r2SCAN shifted to the HSE06 gap gives Zr2TiPt4Sb4 (I-42m) a n_⊥c (λ = 589 nm) of 5.55 and a c-axis refractive index at 589 nm of 5.25.

HSE06+D3(BJ) gives an atomically thin sheet of monoclinic SnTiNb2S8 (#5) (2 layers) a cleaving energy of 0.47 J m⁻².

a dielectric-dependent hybrid+SOC gives AgSbO3/AgNbO3, strained to SrTiO3 (001) a VBO (AgSbO3 − AgNbO3) of -0.193 eV, a theoretical E_g(AgSbO3) of 0.999 eV and a theoretical E_g(AgNbO3) of 2.18 eV.

r2SCAN+U shifted to the HSE06 gap gives orthorhombic La2Mo2O7 (#58) a long-wavelength index of refraction of 2.46, a high-frequency dielectric constant ε_∞ of 6.05, a refractive index n (λ = 589 nm) of 2.62, a double refraction at long wavelengths of 0.241, an optical birefringence at 589 nm of 0.331 and a direct optical absorption onset E_onset at 1 μm⁻¹ of 2.77 eV.

DFT-r2SCAN predicts that LiCa2NiN2 (Pmmm) (wavelength: 5000, thickness: 10) has a color coordinate b* of -5, a CIELAB chroma of 6, an α_sol (flat surface) of 69 %, a visible light transmittance of a film 10 nm thick of 70 %, a photon-energy span of the hyperbolic band of 1.24 eV and a reflectance contrast between polarisations at 5000 nm of 70 points.

DFT-HSE06 predicts that triclinic C20H14CuO10 (#2) has a theoretical energy gap of 3.38 eV.

DFT-r2SCAN gives tetragonal HfTi2Sn (#123) a mean combined spin moment of each Ti atom and the polarization it induces of 1.32 μ_B.

DFT-r2SCAN gives Ca2Si5N8 (Cc) a maximum phonon wavenumber of 1135 cm-1, a highest zone-centre LO frequency of 1135 cm-1, a phonon band centre of 541 cm-1, a Debye temperature from the mean phonon frequency of 1038 K, a maximum phonon gap width Δω_max of 7 cm-1 and a zero-point vibrational energy (ZPVE) of 100.7 meV/atom.

DFT-r2SCAN predicts that Zr5W6B6 (P21/m) (no spin) has a ΔH_f of -0.50 eV per atom.

r2SCAN with HSE06 band edges predicts that substitutional germanium on the arsenic site in cubic Mg3As2 (#206) (site 8a at 0 0 0) has a number of unpaired electrons per defect of charge +1 of 2, a number of unpaired electrons per defect of charge 0 of 1 and a number of unpaired electrons per defect of charge -1 of 0.00.

DFT-r2SCAN predicts that TlPuO (P4/nmm) has a DOS at the Fermi level (SOC included) of 0.77 per eV per atom.

r2SCAN with HSE06 band edges predicts that N vacancy in YSi3N5 (P212121) (site 4a at 0.18 0.7 0.7, in the growth that favours it most) (remark: further charges may be stable) has a defect formation energy at mid-gap of 1.26 eV.

DFT-HSE06 predicts that monoclinic MgZn2HgTe4 (#6) has a theoretical lowest direct bandgap of 1.439 eV.

DFT-r2SCAN predicts that beta-CdP2O6 has an electric field gradient (EFG) V_zz at cadmium nuclei of -10.0 ×10²¹ V/m² and a cadmium electric field gradient (EFG) asymmetry parameter of 0.66.

r2SCAN+rVV10 predicts that Ba3FeUSe6 (R-3c) has a nearest-neighbour bond length d(Fe–Se) of 2.66 Å, a nearest-neighbour bond length d(U–Se) of 2.84 Å and a nearest-neighbour bond length d(Ba–Se) of 3.28 Å.

DFT-r2SCAN gives ZrIr2Si2 (P4/nmm) a nearest-neighbour bond length d(Ir–Si) of 2.30 Å and a nearest-neighbour bond length d(Zr–Si) of 3.06 Å.

r2SCAN with HSE06 band edges gives a sulfur-on-aluminum antisite in orthorhombic Al5As3S3 (#25) (site 1a at 0 0 0) an emission FWHM at room temperature for hole capture in charge state -1 of 0.28 eV.

r2SCAN+rVV10 predicts that triclinic ZnIn2Se2S2 (#1) has an electric field gradient (EFG) V_zz at zinc nuclei of -0.94 ×10²¹ V/m², a zinc electric field gradient (EFG) asymmetry parameter of 0.64, a Zn quadrupolar coupling constant C_Q (absolute value) of 2.76 MHz and a highest nuclear quadrupole resonance frequency of zinc of 0.776 MHz.

DFT-r2SCAN gives cubic ordered W0.25Mo0.75 (#223) a reflectivity (450 nm) of 62 %, a reflectivity (550 nm) of 66 %, a reflectivity (633 nm) of 68 % and a reflectivity (650 nm) of 68 %.

DFT-r2SCAN predicts that wurtzite CdO has a theoretical nonpolar reference bandgap of 0.17 eV.

DFT-r2SCAN predicts that tetragonal RaAu2O4 (#88) has a density-of-states mass of conduction electrons of 9.7 m0, a conduction-band effective DOS at room temperature of 7.6e+20 cm⁻³, an energy separation between the two lowest conduction bands of 0.12 eV, a hole eff. mass of 4.3 m0, an effective hole mass for density of states calculations of 8.9 m0 and an effective DOS N_v (T = 300 K) of 6.7e+20 cm⁻³.

DFT-r2SCAN gives Mg3Pt4Al7 (C2/m) a hyperbolic window width of 0.00 eV and an absorptive part ε_2 of the interband dielectric function averaged from 800 to 2500 nm of 57.

r2SCAN+rVV10 gives Cu2GeTe2Se (Imm2) a volume of 24.6 Å^3/atom.

DFT-HSE06 gives cubic NdRh3C (#221) an intrinsic thermopower at room temperature of -5 μV K⁻¹, an intrinsic thermopower at 600 K of -8 μV K⁻¹ and an intrinsic thermopower at 900 K of -9 μV K⁻¹.

r2SCAN+rVV10 gives I-4 Zr3Te(100) on I4/mcm TlInSe2(211) (remark: this method failed a lab check: work of separation) a W_sep of 1.97 J m⁻².

r2SCAN+rVV10 gives urea (CH4ON2) a N 2p electron count per atom (filled states) of 4.2 and a VBM-referenced center of mass of the occupied N 2p partial DOS of -4.79 eV.

r2SCAN+rVV10 predicts that orthorhombic In2GaBi2 (#72) has a 400–700 nm absorption cross section per volume of a sphere in water in the small-particle limit of 5.7 μm²/μm³ and a 700–1350 nm absorption cross section per volume of a sphere in water in the small-particle limit of 1.5 μm²/μm³.

SevenNet-l3i5 (machine-learned potential) predicts that rhombohedral MgLu2CoO6 (#148) has a volume of 11.0 Å^3/atom.

r2SCAN+rVV10 gives C10H4Cl2N2S (P-1) a bulk modulus K of 12 GPa.

r2SCAN+U+rVV10 gives monoclinic Al2TiI4Br4 (#12) an Al 3p electron count per atom (filled states) of 1.6, a Ti 3d electron count per atom (filled states) of 2.7, a VBM-referenced center of mass of the occupied Ti 3d partial DOS of -0.90 eV, an I 5p electron count per atom (filled states) of 5.2, a VBM-referenced center of mass of the occupied I 5p partial DOS of -2.59 eV and a Br 4p electron count per atom (filled states) of 5.4.

DFT-r2SCAN gives orthorhombic Ca2RhIr2 (#71) an electric field gradient (EFG) V_zz at calcium nuclei of -2.87 ×10²¹ V/m², a calcium electric field gradient (EFG) asymmetry parameter of 0.16, a Ca quadrupolar coupling constant C_Q (absolute value) of 2.83 MHz, a highest nuclear quadrupole resonance frequency of calcium of 0.605 MHz and an electric field gradient (EFG) V_zz at rhodium nuclei of 5.87 ×10²¹ V/m².

DFT-r2SCAN predicts that orthorhombic TaWB2 (#26) has a bulk modulus K of 329 GPa. When Ta0.5W0.5B (alloy, Cmcm) is measured, the bulk modulus is 337 GPa (radial X-ray diffraction in a diamond-anvil cell).